DFT results

Crystal & Space group & System & Functional & Remark & Magnetic moment per atom [μ_B/atom] & measured \\
\hline
Gd$_3$AsO$_7$ & #20 & cell parameters taken from Gd$_3$NbO$_7$ & PBEsol & - & 1.91 & - \\
LaGeNbSe5 & Pnma & - & r2SCAN+rVV10 & - & 0.00 & - \\
manganese disulfide & #227 & - & r²SCAN & - & 1.00 & - \\
TcSr$_2$H$_6$ & #225 & - & r²SCAN & - & 0.11 & - \\
GaCoMn$_2$ & #44 & - & r²SCAN & - & 0.00 & GaCoMn2 (F-43m): saturation moment per atom = 0.5125 μB (polycrystal, 5 K, SQUID VSM magnetisation) \\
Co$_2$RuScC & #123 & biaxial ε$_∥$ = -2%, (001) plane & optB88-vdW & - & 0.19 & - \\
AgCo(SO4)2 & P-1 & - & r2SCAN+U & - & 0.00 & - \\
InAg$_2$Gd & #225 & - & HSE06 & - & 1.79 & - \\
Ir$_2$CoV & #123 & - & r²SCAN & - & 0.00 & - \\
Bi4(BO3)4(O2) & P-1 & - & r²SCAN & - & 0.05 & - \\
In$_2$Co$_2$Si$_3$ & #143 & - & r²SCAN & the magnetic order is undecided & 0.06 & - \\
La$_5$Si$_3$ & #140 & - & revPBE+D3 & - & 0.00 & - \\